With r2SCAN with HSE06 band edges, we obtain for the $\mathrm{W_{Lu}}$ defect in WLu$_{2}$O$_{6}$ in P2$_{1}$2$_{1}$2$_{1}$ (Wyckoff position 4a (0.01, 0.1, 0.47)) (remark: further charges may be stable) a unpaired electrons (charge +3) of 0.00, a unpaired electrons (charge +2) of 1, a unpaired electrons (charge 0) of 1, a unpaired electrons (charge -2) of 1 and a unpaired electrons (charge -3) of 0.00.
Calculations on Sn$_{7}$GaAg$_{2}$Au$_{2}$ in P1 (intermediate pair configuration) with PBEsol yield a density of states within about 0.4 eV of the Fermi level of 0.430 states/eV per atom and an interaction energy of the pair (negative for attraction) of -0.032 eV.
With PBEsol, we obtain for a (001) slab of SnNbZr in I4/mmm (d$_{slab}$ = 15.4 Å) a density of states within about 0.2 eV of the Fermi level of 0.725 states/eV per atom.
Calculations on Pd$_{8}$MnMg$_{2}$ in C2/m with r2SCAN yield a quadrupole coupling size (Mn) of 4.11 MHz and a highest NQR line (Mn) of 1.19 MHz.
Calculations on Zn$_{2}$CuLa$_{3}$ in Cmmm with r2SCAN yield an interband ε2 (0.5 eV) of 63, an interband ε2 (0.75 eV) of 30, an interband ε2 (1 eV) of 26, an interband ε2 (1.25 eV) of 29, an interband ε2 (1.5 eV) of 26 and an interband ε2 (2 eV) of 20.
With r2SCAN, we obtain for Mo$_{2}$InCuO$_{8}$ in C2/c (at a temperature of 600 K) a lattice thermal conductivity of 1.9 W/(m K), an isotopically pure lattice thermal conductivity of 1.9 W/(m K), a lattice thermal conductivity in 100 nm grains of 1.8 W/(m K), a lattice thermal diffusivity of 0.57 mm²/s, an isochoric heat capacity of 3.34 MJ/(m³ K) and a heat capacity weighted anharmonic linewidth percent of frequency of 6.1.
Calculations on CsLaP4O12 in P21 with r2SCAN yield an electronic permittivity of 2.43, an ionic permittivity of 4.35, a refractive index of 1.56, a birefringence of 0.006, a reflectance below the gap of 0.048 and an electronic polarisability of 22.9 Å³ per formula unit.
With r2SCAN shifted to the HSE06 gap, we obtain for ScPbRbF$_{6}$ in Imma a refractive index at 589 nm (along a) of 1.56, a refractive index at 589 nm (along b) of 1.60 and a refractive index at 589 nm (along c) of 1.58.
With r2SCAN, we obtain for GaZnHf$_{2}$ in P4/mmm a permittivity at 633 nm (ε1) of 1.9 and a permittivity at 633 nm (ε2) of 19.
With r2SCAN shifted to the HSE06 gap + spin-orbit coupling, we obtain for UK$_{4}$S$_{5}$ in I4 a calculated onset above band gap of 0.20 eV, an onset of direct absorption at 10 per μm of 2.65 eV, a direct absorption at 589 nm of 0.00 per μm and an efficiency of an ideal solar cell 0.5 μm thick by direct absorption of 16.7 %.
Calculations on a (100) slab of Ti$_{3}$ZrN$_{4}$ in I4/mmm (d$_{slab}$ = 8.6 Å) with PBEsol yield a surface energy of 1.47 J/m².
Calculations on tantalum diphosphide in P6/mmm with LDA+SOC yield a density of states within about 0.2 eV of the Fermi level of 0.661 states/eV per atom and a mean Fermi velocity of 6.528 10⁵ m/s.
Calculations on Zn$_{2}$MgS$_{3}$ in Cmc2$_{1}$ with a hybrid's calculation of manganese's light (HSE06 ΔSCF on r2SCAN+U's structure, scaled to measurement) yield an energy of Mn²⁺'s emission of 2.21 eV.
With r2SCAN, we obtain for Ru$_{2}$Mg$_{2}$Ge in P4/mbm a plasma frequency of 3.45 eV, a rms Fermi velocity of 4.25 ×10⁵ m/s, a resistivity times mean free path of 19.5 ×10⁻¹⁶ Ω m², a lowest plasma frequency of 3.00 eV, a highest plasma frequency of 4.20 eV and a resistivity times mean free path along best axis of 16.0 ×10⁻¹⁶ Ω m².
With r2SCAN, we obtain for Pt$_{6}$Pd$_{5}$Hf in P2/m a states at Fermi level with spin-orbit coupling of 1.13 per eV per atom.
Calculations on LuBaLiS$_{3}$ in Cmcm with r2SCAN yield an energy above hull of 0.0 meV/atom, a cohesive energy of 5.03 eV/atom and a density of 5.02 g/cm³.
Calculations on a (011) slab of Mn$_{3}$Cs$_{2}$Te$_{4}$ in Ibam (terminated by Mn over Te) with r2SCAN+rVV10 yield a surface energy of 0.47 J/m².
Calculations on Zn$_{5}$HgSe$_{2}$Te$_{4}$ in P3m1 with PBEsol (remark: doubtful: the gap is so narrow that the bands may be inverted) yield a hole mass (harmonic mean over directions) of 0.131 m_e.
With r2SCAN, we obtain for Sc$_{4}$Ca$_{2}$SiSe$_{5}$ in P2/m a ratio of the second-greatest to the greatest of the three principal plasma energies of 0.94, a share of sunlight that a flat surface absorbs of 66 %, a transmittance of daylight through a film 200 nm thick of 0.00 %, a plasmonic quality −ε1/ε2 at 555 nm of 0.00, a reflectance at 555 nm of 25 % and a contrast of the reflectance between polarisations at 555 nm of 10 points.
With PBEsol, we obtain for Hf$_{4}$CN$_{3}$ in P4/mmm a formation energy of -1.69 eV per atom.
Calculations on Bi$_{3}$PdCa in Amm2 with r2SCAN+rVV10 yield a formation energy of -0.43 eV per atom.
Calculations on PtNbTa in P4/nmm with PBEsol+DMFT yield a largest lasting moment of a d shell in the paramagnet of 0.090 μB, a largest instantaneous moment of a d shell of 1.724 μB and a mass enhancement of the quasiparticles of 1.046.
Calculations on Nb$_{4}$SiSe$_{8}$ in R3m with r2SCAN yield a bulk modulus of 70 GPa.
Calculations on AuScGe in P6$_{3}$mc (uniaxial [11$\bar{2}$0] strain of -1%) with PBEsol (remark: doubtful) yield a phonon-limited resistivity at 300 K of 51.3 μΩ cm. When unstrained AuScGe (P63mc) is measured, the resistivity is 60 μΩ cm (polycrystal, 300 K).
With r2SCAN, we obtain for aktashite (Hg$_{3}$Cu$_{6}$As$_{4}$S$_{12}$) an elastic constant (C15) of 5.8 GPa.
With r2SCAN+rVV10, we obtain for BiGa2AlSe6 in C2/c an electron mass within layers of 0.29 m_e, an electron density of states mass of 0.66 m_e, an effective density of conduction states at 300 K of 1.3e+19 per cm³, a distance to the next conduction band of 0.72 eV, a hole mass of 1.4 m_e and a hole mass within layers of 1.0 m_e.
With r2SCAN with the coupling to phonons, we obtain for C49 zirconium disilicide a Sommerfeld coefficient γ in r2SCAN, with any correction for spin-orbit coupling of 1.79 mJ/(mol K²).
With PBEsol, we obtain for TiWTaC3 in Imm2 a lowest optical phonon at the zone centre (negative if imaginary) of 112.3 cm⁻¹.
Calculations on MgAs$_{4}$ in P2$_{1}$/c with PBEsol yield an elastic Debye temperature of 278.1 K.
Calculations on ZnCdLa$_{2}$Sb$_{2}$O$_{2}$ in P$\bar{4}$m2 with PBEsol yield a lowest optical phonon at the zone centre (negative if imaginary) of 45.50 cm⁻¹.
Calculations on a (100) slab of Sn$_{2}$ZnY in P4/nmm (d$_{slab}$ = 6.5 Å) with HSEsol yield a work function of 4.29 eV.
Calculations on C5H6N2O5 in P-1 (at 1 GPa) with LDA yield a hole mass (harmonic mean over directions) of 2.029 m_e.